Laboratory data

[lab-measured] TmNi4In (F-43m, 24 atoms per cell, polycrystal, powder X-ray diffraction): cell volume = 344.2 Å³
[lab-measured] FeRh2S4 (Fd-3m, 56 atoms per cell, experimental value quoted from ICSD 174045): cell volume = 970.9 Å³